Crystal  Symmetry  Case  Method  Remark  Result  measured
cubic Ra2CdMoO6  Fm-3m  -  r²SCAN  -  calculated E_g^dir 2.86 eV; calculated SOC-corrected band gap 2.69 eV  -
monoclinic Ca2LaScSe4  P2/m  -  r²SCAN+rVV10  -  D(E_F) 0.47 per eV per atom  -
trigonal Ir2Ga3  P-3m1  -  r²SCAN  -  E_form -0.42 eV/atom  -
Ba6ZrS8  Fm-3m  -  r²SCAN+rVV10  -  electron occupation of the 5p subshell per barium atom 6.0; occupied Ba 5p band centre relative to the VBM -11.68 eV; electron occupation of the 4d subshell per zirconium atom 2.5; electron occupation of the 3p subshell per sulfur atom 5.3; occupied S 3p band centre relative to the VBM -1.10 eV  -
monoclinic BiSb3Te3S3  Cm  -  r²SCAN+rVV10 shifted to the HSE06 gap  -  calculated absorption onset energy minus bandgap 0.53 eV; direct absorption onset at α = 10 μm⁻¹ 1.50 eV; direct-transition absorption coefficient α(589 nm) 51 per μm; η_max of an ideal 0.5 μm thick solar cell (direct transitions only) 12.6 %  -
CaMn0.75Mo0.25O3  Pnma  substitutionally disordered alloy  r²SCAN+U  -  mean nearest-neighbour Mo–O distance 1.92 Å; mean nearest-neighbour Mn–O distance 1.98 Å  -
cubic potassium zinc trifluoride  -  -  r²SCAN  -  V/N 13.3 Å³/atom  volume = 13.29 Å³/atom (diffraction)
cubic ScZrNiRu  F-43m  99Ru Mössbauer resonance  r²SCAN  -  isomeric shift of ruthenium referred to Ru metal 0.19 mm/s; Ru quadrupole interaction eQV_zz -0.01 mm/s; V_zz(Ru) -0.182 ×10²¹ V/m²; Ru-site field-gradient asymmetry parameter 0.00  -
KCaAs  P4/nmm  -  HSE  -  calculated direct band gap 2.215 eV  -
Zn6S3Se2Te  P3m1  +1.5% biaxial strain in the (0001) plane, other dimensions held  HSE  without LO-TO splitting  top zone-centre optical mode 322 cm-1  -
monoclinic ScMoO4Cl  C2/m  -  r²SCAN+SOC  -  valence-band spin splitting 0.00 meV; spin-splitting parameter α of the valence band 0.00 eV Å; spin splitting of the conduction band 0.00 meV; spin-splitting strength α in the conduction band 0.00 eV Å  -
CH4N3Rb  Pnma  -  r²SCAN+rVV10  -  phonon free energy at 50 K 199 meV atom⁻¹; phonon free energy at 100 K 197 meV atom⁻¹; phonon free energy at 200 K 189 meV atom⁻¹; phonon free energy at 298 K 176 meV atom⁻¹; phonon free energy at 600 K 115 meV atom⁻¹; phonon free energy at 1000 K -5 meV atom⁻¹  -